First-principles data

We ran r2SCAN, harmonic on ordered Sc0.5Ga0.5N (space group Pna21) and found that its r²SCAN-calculated S_vib at 298 K is 34.0 J/(mol K), its r2SCAN maximum zone-center phonon frequency without the nonanalytic correction is 676 1/cm, its frequency of the leading phonon instability in r²SCAN (negative, 0 if no mode is unstable) is 0 1/cm, its lowest optical phonon frequency ω_opt(Γ) in r2SCAN (< 0 if imaginary) is 131 1/cm, its average phonon frequency (r2SCAN) is 392 1/cm and its r2SCAN zero-point vibrational energy is 72.9 meV/atom.

We ran r2SCAN, harmonic on In2Pt8As (space group P4/mmm) and found that its r²SCAN-calculated S_vib at 298 K is 455 J/(mol K), its r2SCAN maximum zone-center phonon frequency without the nonanalytic correction is 226 1/cm, its frequency of the leading phonon instability in r²SCAN (negative, 0 if no mode is unstable) is 0 1/cm, its lowest optical phonon frequency ω_opt(Γ) in r2SCAN (< 0 if imaginary) is 49 1/cm, its average phonon frequency (r2SCAN) is 119 1/cm and its r2SCAN zero-point vibrational energy is 22.1 meV/atom.

When AlTi2N MAX phase is calculated with r2SCAN, harmonic, the r²SCAN-calculated S_vib at 298 K is 70.4 J/(mol K), the r2SCAN maximum zone-center phonon frequency without the nonanalytic correction is 601 1/cm, the frequency of the leading phonon instability in r²SCAN (negative, 0 if no mode is unstable) is 0 1/cm, the lowest optical phonon frequency ω_opt(Γ) in r2SCAN (< 0 if imaginary) is 108 1/cm, the average phonon frequency (r2SCAN) is 345 1/cm and the r2SCAN zero-point vibrational energy is 64.2 meV/atom.

When Mg2Sr2Li5O2F9 (space group P21/m) is calculated with r2SCAN, harmonic, the r²SCAN-calculated S_vib at 298 K is 400 J/(mol K), the r2SCAN maximum zone-center phonon frequency without the nonanalytic correction is 696 1/cm, the frequency of the leading phonon instability in r²SCAN (negative, 0 if no mode is unstable) is 0 1/cm, the lowest optical phonon frequency ω_opt(Γ) in r2SCAN (< 0 if imaginary) is 22 1/cm, the average phonon frequency (r2SCAN) is 308 1/cm and the r2SCAN zero-point vibrational energy is 57.2 meV/atom.

As measured, TiAl2O5 (rhomb, Cmcm) has a standard entropy of 109.6 J/(mol K) (298 K). We ran r2SCAN, harmonic on TiAl2O5 (space group Pnma) and found that its r²SCAN-calculated S_vib at 298 K is 105.6 J/(mol K), its r2SCAN maximum zone-center phonon frequency without the nonanalytic correction is 977 1/cm, its frequency of the leading phonon instability in r²SCAN (negative, 0 if no mode is unstable) is 0 1/cm, its lowest optical phonon frequency ω_opt(Γ) in r2SCAN (< 0 if imaginary) is 115 1/cm, its average phonon frequency (r2SCAN) is 453 1/cm and its r2SCAN zero-point vibrational energy is 84.3 meV/atom.

When TiVB3 (space group Cmcm) is calculated with r2SCAN, harmonic, the r²SCAN-calculated S_vib at 298 K is 50.5 J/(mol K), the r2SCAN maximum zone-center phonon frequency without the nonanalytic correction is 885 1/cm, the frequency of the leading phonon instability in r²SCAN (negative, 0 if no mode is unstable) is 0 1/cm, the lowest optical phonon frequency ω_opt(Γ) in r2SCAN (< 0 if imaginary) is 193 1/cm, the average phonon frequency (r2SCAN) is 523 1/cm and the r2SCAN zero-point vibrational energy is 97.3 meV/atom.

We ran r2SCAN, harmonic on TaSc2C2 (space group C2/c) and found that its r²SCAN-calculated S_vib at 298 K is 95.5 J/(mol K), its r2SCAN maximum zone-center phonon frequency without the nonanalytic correction is 704 1/cm, its frequency of the leading phonon instability in r²SCAN (negative, 0 if no mode is unstable) is 0 1/cm, its lowest optical phonon frequency ω_opt(Γ) in r2SCAN (< 0 if imaginary) is 142 1/cm, its average phonon frequency (r2SCAN) is 348 1/cm and its r2SCAN zero-point vibrational energy is 64.7 meV/atom.

When GdLa2O3 (space group P-3m1) is calculated with r2SCAN, harmonic, the r²SCAN-calculated S_vib at 298 K is 171.6 J/(mol K), the r2SCAN maximum zone-center phonon frequency without the nonanalytic correction is 363 1/cm, the frequency of the leading phonon instability in r²SCAN (negative, 0 if no mode is unstable) is 0 1/cm, the lowest optical phonon frequency ω_opt(Γ) in r2SCAN (< 0 if imaginary) is 93 1/cm, the average phonon frequency (r2SCAN) is 220 1/cm and the r2SCAN zero-point vibrational energy is 41.0 meV/atom.

When CuSn2As3 (space group Cc) is calculated with r2SCAN, harmonic, the r²SCAN-calculated S_vib at 298 K is 223.2 J/(mol K), the r2SCAN maximum zone-center phonon frequency without the nonanalytic correction is 234 1/cm, the frequency of the leading phonon instability in r²SCAN (negative, 0 if no mode is unstable) is 0 1/cm, the lowest optical phonon frequency ω_opt(Γ) in r2SCAN (< 0 if imaginary) is 47 1/cm, the average phonon frequency (r2SCAN) is 150 1/cm and the r2SCAN zero-point vibrational energy is 27.8 meV/atom.

We ran r2SCAN, harmonic on Zn8Ni4Li (space group I4/mmm) and found that its r²SCAN-calculated S_vib at 298 K is 430 J/(mol K), its r2SCAN maximum zone-center phonon frequency without the nonanalytic correction is 323 1/cm, its frequency of the leading phonon instability in r²SCAN (negative, 0 if no mode is unstable) is 0 1/cm, its lowest optical phonon frequency ω_opt(Γ) in r2SCAN (< 0 if imaginary) is 71 1/cm, its average phonon frequency (r2SCAN) is 171 1/cm and its r2SCAN zero-point vibrational energy is 31.8 meV/atom.

We ran r2SCAN, harmonic on CoCaC (space group P21/c) and found that its r²SCAN-calculated S_vib at 298 K is 65.7 J/(mol K), its r2SCAN maximum zone-center phonon frequency without the nonanalytic correction is 842 1/cm, its frequency of the leading phonon instability in r²SCAN (negative, 0 if no mode is unstable) is 0 1/cm, its lowest optical phonon frequency ω_opt(Γ) in r2SCAN (< 0 if imaginary) is 79 1/cm, its average phonon frequency (r2SCAN) is 319 1/cm and its r2SCAN zero-point vibrational energy is 59.4 meV/atom.

When CsCl-type CoSc is calculated with r2SCAN, harmonic, the r²SCAN-calculated S_vib at 298 K is 57.6 J/(mol K), the r2SCAN maximum zone-center phonon frequency without the nonanalytic correction is 229 1/cm, the frequency of the leading phonon instability in r²SCAN (negative, 0 if no mode is unstable) is 0 1/cm, the lowest optical phonon frequency ω_opt(Γ) in r2SCAN (< 0 if imaginary) is 221 1/cm, the average phonon frequency (r2SCAN) is 193 1/cm and the r2SCAN zero-point vibrational energy is 35.9 meV/atom.

We ran r2SCAN, harmonic on NiMgPr2O6 (space group P21/m) and found that its r²SCAN-calculated S_vib at 298 K is 195 J/(mol K), its r2SCAN maximum zone-center phonon frequency without the nonanalytic correction is 726 1/cm, its frequency of the leading phonon instability in r²SCAN (negative, 0 if no mode is unstable) is 0 1/cm, its lowest optical phonon frequency ω_opt(Γ) in r2SCAN (< 0 if imaginary) is 65 1/cm, its average phonon frequency (r2SCAN) is 348 1/cm and its r2SCAN zero-point vibrational energy is 64.7 meV/atom.

Measurements on CaZnF4 (I41/a) find a highest zone-centre phonon of 474 cm⁻¹ (scheelite, single crystal, 300 K, Raman scattering). When CaZnF4 (space group I41/a) is calculated with r2SCAN, harmonic, the r²SCAN-calculated S_vib at 298 K is 153.6 J/(mol K), the r2SCAN maximum zone-center phonon frequency without the nonanalytic correction is 481 1/cm, the frequency of the leading phonon instability in r²SCAN (negative, 0 if no mode is unstable) is 0 1/cm, the lowest optical phonon frequency ω_opt(Γ) in r2SCAN (< 0 if imaginary) is 79 1/cm, the average phonon frequency (r2SCAN) is 256 1/cm and the r2SCAN zero-point vibrational energy is 47.5 meV/atom.

When IrOs2Te6 (space group Pbca) is calculated with r2SCAN, harmonic, the r²SCAN-calculated S_vib at 298 K is 318.6 J/(mol K), the r2SCAN maximum zone-center phonon frequency without the nonanalytic correction is 206 1/cm, the frequency of the leading phonon instability in r²SCAN (negative, 0 if no mode is unstable) is 0 1/cm, the lowest optical phonon frequency ω_opt(Γ) in r2SCAN (< 0 if imaginary) is 42 1/cm, the average phonon frequency (r2SCAN) is 147 1/cm and the r2SCAN zero-point vibrational energy is 27.4 meV/atom.

We ran r2SCAN, harmonic on Mn4N3 (space group I4/mmm) and found that its r²SCAN-calculated S_vib at 298 K is 142.1 J/(mol K), its r2SCAN maximum zone-center phonon frequency without the nonanalytic correction is 622 1/cm, its frequency of the leading phonon instability in r²SCAN (negative, 0 if no mode is unstable) is 0 1/cm, its lowest optical phonon frequency ω_opt(Γ) in r2SCAN (< 0 if imaginary) is 163 1/cm, its average phonon frequency (r2SCAN) is 312 1/cm and its r2SCAN zero-point vibrational energy is 58.0 meV/atom.

We ran r2SCAN, harmonic on In6TeO12 (space group R-3) and found that its r²SCAN-calculated S_vib at 298 K is 388 J/(mol K), its r2SCAN maximum zone-center phonon frequency without the nonanalytic correction is 725 1/cm, its frequency of the leading phonon instability in r²SCAN (negative, 0 if no mode is unstable) is 0 1/cm, its lowest optical phonon frequency ω_opt(Γ) in r2SCAN (< 0 if imaginary) is 95 1/cm, its average phonon frequency (r2SCAN) is 345 1/cm and its r2SCAN zero-point vibrational energy is 64.2 meV/atom.

When MnNi5As (space group P4/mmm) is calculated with r2SCAN, harmonic, the r²SCAN-calculated S_vib at 298 K is 200.2 J/(mol K), the r2SCAN maximum zone-center phonon frequency without the nonanalytic correction is 295 1/cm, the frequency of the leading phonon instability in r²SCAN (negative, 0 if no mode is unstable) is 0 1/cm, the lowest optical phonon frequency ω_opt(Γ) in r2SCAN (< 0 if imaginary) is 150 1/cm, the average phonon frequency (r2SCAN) is 198 1/cm and the r2SCAN zero-point vibrational energy is 36.8 meV/atom.

When GaGe2Sb (space group I-42d) is calculated with r2SCAN, harmonic, the r²SCAN-calculated S_vib at 298 K is 142.0 J/(mol K), the r2SCAN maximum zone-center phonon frequency without the nonanalytic correction is 275 1/cm, the frequency of the leading phonon instability in r²SCAN (negative, 0 if no mode is unstable) is 0 1/cm, the lowest optical phonon frequency ω_opt(Γ) in r2SCAN (< 0 if imaginary) is 65 1/cm, the average phonon frequency (r2SCAN) is 161 1/cm and the r2SCAN zero-point vibrational energy is 29.9 meV/atom.

When BeCoZr (space group Cmcm) is calculated with r2SCAN, harmonic, the r²SCAN-calculated S_vib at 298 K is 76.2 J/(mol K), the r2SCAN maximum zone-center phonon frequency without the nonanalytic correction is 491 1/cm, the frequency of the leading phonon instability in r²SCAN (negative, 0 if no mode is unstable) is 0 1/cm, the lowest optical phonon frequency ω_opt(Γ) in r2SCAN (< 0 if imaginary) is 151 1/cm, the average phonon frequency (r2SCAN) is 249 1/cm and the r2SCAN zero-point vibrational energy is 46.3 meV/atom.

When Ti5Si4 (space group P41212) is calculated with r2SCAN, harmonic, the r²SCAN-calculated S_vib at 298 K is 189.9 J/(mol K), the r2SCAN maximum zone-center phonon frequency without the nonanalytic correction is 465 1/cm, the frequency of the leading phonon instability in r²SCAN (negative, 0 if no mode is unstable) is 0 1/cm, the lowest optical phonon frequency ω_opt(Γ) in r2SCAN (< 0 if imaginary) is 107 1/cm, the average phonon frequency (r2SCAN) is 281 1/cm and the r2SCAN zero-point vibrational energy is 52.2 meV/atom.

Measurements on VS (P63/mmc) find a standard entropy of 60.7 J/(mol K) (B8, 298 K). When VS (space group P63/mmc) is calculated with harmonic phonons (r2SCAN, with PBEsol+U's Born charges), the r²SCAN-calculated S_vib at 298 K is 48.4 J/(mol K), the r2SCAN harmonic phonon heat capacity at 298 K is 44.2 J/(mol K), the frequency of the leading phonon instability in r²SCAN (negative, 0 if no mode is unstable) is 0 1/cm, the average phonon frequency (r2SCAN) is 243 1/cm, the r2SCAN zero-point vibrational energy is 45.2 meV/atom and the ω_max (r2SCAN) is 372 1/cm.

We ran r2SCAN, harmonic on 211 MAX phase AlV2C and found that its r²SCAN-calculated S_vib at 298 K is 66.4 J/(mol K), its r2SCAN maximum zone-center phonon frequency without the nonanalytic correction is 700 1/cm, its frequency of the leading phonon instability in r²SCAN (negative, 0 if no mode is unstable) is 0 1/cm, its lowest optical phonon frequency ω_opt(Γ) in r2SCAN (< 0 if imaginary) is 112 1/cm, its average phonon frequency (r2SCAN) is 376 1/cm and its r2SCAN zero-point vibrational energy is 70.0 meV/atom.

We ran r2SCAN, harmonic on Be8Ni4Co (space group C2/m) and found that its r²SCAN-calculated S_vib at 298 K is 203 J/(mol K), its r2SCAN maximum zone-center phonon frequency without the nonanalytic correction is 630 1/cm, its frequency of the leading phonon instability in r²SCAN (negative, 0 if no mode is unstable) is 0 1/cm, its lowest optical phonon frequency ω_opt(Γ) in r2SCAN (< 0 if imaginary) is 162 1/cm, its average phonon frequency (r2SCAN) is 389 1/cm and its r2SCAN zero-point vibrational energy is 72.4 meV/atom.